Within r²SCAN+rVV10, C26H30N4S4 in P-1 is found to have an E(VB) − E(VB−1) of 0.64 eV.

Within r2SCAN, double perovskite Ba<sub>2</sub>InSbO<sub>6</sub> is found to have a mean Bader basin volume V<sub>Bader</sub> of Ba of 21.9 Å^3, a mean Bader basin volume V<sub>Bader</sub> of In of 10.9 Å^3, a mean Bader basin volume V<sub>Bader</sub> of Sb of 8.7 Å^3 and a mean Bader basin volume V<sub>Bader</sub> of O of 13.2 Å^3.

The (100) surface of La2RuIr3P4 in P-4m2 (ending in LaIr2P2 over LaRuIrP2) was studied in r2SCAN, where its WF equals 3.95 eV.

The (F<sub>O</sub> + W<sub>In</sub>) complex in monoclinic IGZO in P2/m (ordered alloy) was studied in r2SCAN, where its ε(+3/+2) − E<sub>v</sub> equals 1.55 eV.

Within r²SCAN+rVV10 with HSE06 band edges, 1L-MoSe<sub>2</sub> contacted by 1T-TaSe<sub>2</sub> (remark: this method failed a lab check: a barrier's change between two contacts, against spectra) is found to have a Schottky barrier Φ<sub>n</sub> of 1.09 eV and a Schottky barrier Φ<sub>p</sub> of 0.716 eV.

Within r²SCAN+U, orthoferrite EuFeO3 in Pnma is found to have an effective density of states in the valence band at 300 K of 4.5e+19 cm^-3, a VB1–VB2 splitting in the spin channel of the VBM of 0.00 eV and an energy separation between the spin-up and spin-down valence-band maxima of 0.09 eV.

monoclinic CuScTe<sub>2</sub> in C2/m was studied in r²SCAN and r²SCAN+rVV10, where its static ε<sub>r</sub> equals 21.1.

The F<sub>Se</sub> defect in tetragonal LaBiCu<sub>2</sub>O<sub>2</sub>Se<sub>2</sub> in P4mm (Wyck. 1b, frac. coords. 0.5 0.5 0.82) was studied in r²SCAN with HSE06 band edges, where its ε(+1/0) − E<sub>v</sub> equals 1.01 eV and its E<sub>c</sub> − ε(+1/0) equals 0.00 eV.

monoclinic La<sub>4</sub>Pd<sub>2</sub>Au<sub>5</sub> in P2/m was studied in r2SCAN, where its unscreened intraband plasma energy equals 3.37 eV, its smallest eigenvalue of the unscreened plasma frequency tensor equals 3.14 eV, its lowest-energy plasmon equals 10.68 eV, its plasmonic quality factor −ε<sub>1</sub>/ε<sub>2</sub> at 633 nm equals 0.25, its solar-weighted absorptance of an optically thick sample equals 44 % and its daylight transmittance of a 10 nm film equals 40 %.

hexagonal Pr<sub>3</sub>UO<sub>6</sub>Cl<sub>3</sub> in P6<sub>3</sub>/m (600 K) was studied in r2SCAN, where its lattice thermal conductivity (k<sub>L</sub>) equals 1.1 W/m-K, its k<sub>L</sub> (no isotope scattering) equals 1.1 W/m-K, its lattice thermal conductivity including grain-boundary scattering (100 nm grains) equals 1.0 W/m-K, its lattice component of thermal diffusivity equals 0.47 mm²/s, its isochoric heat capacity Cv equals 2.37 MJ/(m³ K) and its heat-capacity-weighted mean anharmonic linewidth relative to frequency (%) equals 6.9.

Within r²SCAN+rVV10, tetragonal Ba<sub>8</sub>Bi<sub>4</sub>O<sub>3</sub> in I4/mmm is found to have a K<sub>0</sub> of 34 GPa.

Within rVV10, monoclinic C<sub>12</sub>H<sub>24</sub>MnN<sub>6</sub>O<sub>2</sub>S<sub>4</sub> in P2<sub>1</sub>/c is found to have an atomic volume of 10.4 Å3/atom. In experiments on it, the volume is 10.80 Å³/atom (200 K, diffraction).

In<sub>0.6</sub>Ta<sub>0.4</sub>O<sub>1.9</sub>/GaP was studied in r2SCAN (remark: a learned potential made the glass; this method failed its lab check), where its volumetric mass density of the gate dielectric equals 7.108 g cm⁻³ and its electronic dielectric constant of the gate insulator equals 4.104.

Within r2SCAN, La10Ge3Sb3 in P-62m is found to have a Curie temp. of 317 K, a mean-field transition temperature T<sub>MF</sub> of 609 K, a Curie–Weiss θ of 551 K and a width of the magnon spectrum of 1050 meV.

Within WC, wurtzite gallium nitride in P6<sub>3</sub>mc is found to have a calculated E<sub>gap</sub> of 1.83 eV. In experiments on GaN (P63mc), the band gap is 3.4 eV (wurtzite, at Γ).

Within r2SCAN, tetragonal Li<sub>2</sub>SrPbO<sub>4</sub> in I-42m is found to have an in-plane (ab) electron effective mass of 0.69 m_0 and an effective mass of electrons along the crystallographic c axis of 0.45 m_0.